Calculated properties

According to mBJ, pyrite-type zinc disulfide (at the r2SCAN geometry) has a calculated least direct gap of 2.57 eV.

At the HSE06 level, YF3 (P-3c1) shows a calculated least direct gap of 10.02 eV.

According to r²SCAN, Cd2 La3 O14 Sb3 (R-3m, rhombohedral) has a calculated least direct gap of 2.74 eV and a calculated band gap with spin-orbit coupling of 2.73 eV.

At the GW (G0W0@r2SCAN) level, Ge1 Ru1 S1 (Pmn2₁, orthorhombic) shows a calculated least direct gap of 1.23 eV, a quasiparticle weight at valence top of 0.75, a quasiparticle weight at conduction bottom of 0.74, a calculated band gap with spin-orbit coupling of 0.96 eV and a calculated least direct gap with spin-orbit coupling of 1.19 eV.

At the HSE06 level, Ac5Bi2O10Cl (C2/m) shows a calculated least direct gap of 4.09 eV, a calculated band gap with spin-orbit coupling of 3.76 eV and a calculated least direct gap with spin-orbit coupling of 3.95 eV.

According to HSE06, kumtyubeite (Ca₅Si₂O₈F₂) has a calculated least direct gap of 6.56 eV.

At the HSE06 level, Br5 K1 Pa1 (C2/c, monoclinic) shows a calculated least direct gap of 3.23 eV.

At the r2SCAN+U level, Mo3 O8 Zn2 (P6₃mc, hexagonal) shows a calculated least direct gap of 2.41 eV. Experimentally, it has a smallest direct gap of 1.9 eV (single crystal, photoelectrochemical photocurrent spectrum).

According to HSE06+D3, monoclinic potassium lutetium tungstate has a calculated least direct gap of 5.17 eV.

At the HSE06 level, chalcopyrite BeSnAs₂ (I-42d, tetragonal) shows a calculated least direct gap of 1.54 eV.

According to HSE06, H6 K2 Pt1 S6 (P-3, trigonal) has a calculated least direct gap of 3.14 eV, a calculated band gap with spin-orbit coupling of 3.08 eV and a calculated least direct gap with spin-orbit coupling of 3.15 eV.

According to HSE06, C28H28N2O4 (P-1) has a calculated least direct gap of 3.40 eV and a calculated band gap with spin-orbit coupling of 3.38 eV.

According to HSE06, ZnSeO3 (P21/c) has a calculated least direct gap of 5.42 eV and a calculated band gap with spin-orbit coupling of 5.30 eV.

According to HSE06, Ca1 La1 Mn1 O6 Ru1 (Pc, monoclinic) has a calculated least direct gap of 0.84 eV.

According to HSE06, Ag3 Cs2 Rb1 Sb2 (R-3m, rhombohedral) has a calculated least direct gap of 2.04 eV, a calculated band gap with spin-orbit coupling of 1.78 eV and a calculated least direct gap with spin-orbit coupling of 2.02 eV.

According to HSE06, Li3VO4 (Pmn21) has a calculated least direct gap of 5.81 eV. Experiment gives it an optical gap of 3.87 eV (single crystal, UV-visible transmission edge).

According to r2SCAN+rVV10, BaBiAlSe4 (P21/m) has a calculated least direct gap of 1.87 eV and a calculated band gap with spin-orbit coupling of 1.28 eV.

At the r²SCAN level, Ca1 O8 Te1 V2 (C2/m, monoclinic) shows a calculated least direct gap of 2.15 eV and a calculated band gap with spin-orbit coupling of 1.84 eV.

According to HSE06, Cr1 F5 Sr1 (C2/c, monoclinic) has a calculated least direct gap of 5.07 eV.

At the r²SCAN level, Cd2 Cs3 F9 Hg1 (P-3m1, trigonal) shows a calculated least direct gap of 3.15 eV and a calculated band gap with spin-orbit coupling of 2.76 eV.

According to HSE06, As1 La1 Sr1 Te1 (R3m, rhombohedral) has a calculated least direct gap of 1.82 eV, a calculated band gap with spin-orbit coupling of 1.13 eV and a calculated least direct gap with spin-orbit coupling of 1.73 eV.

At the HSE06 level, Br6 In1 K2 V1 (P-1, triclinic) shows a calculated least direct gap of 1.19 eV.

At the HSE06 level, Fe1 Hf1 K1 S3 (P2₁/m, monoclinic) shows a calculated least direct gap of 1.17 eV and a calculated band gap with spin-orbit coupling of 1.07 eV.

At the HSE06 level, CuAu-ordered copper gallium diselenide shows a calculated least direct gap of 0.95 eV, a calculated band gap with spin-orbit coupling of 0.87 eV, a density of 5.47 g/cm³ and an energy above competing phases of 13 meV/atom. In experiments on CuGaSe2 (I-42d), the band gap is 1.7 eV (experimental value quoted from Samanta). In experiments on CuGaSe2 (chalcopyrite, I-42d), the band gap is 1.7 eV and the density is 5.56 g/cm³.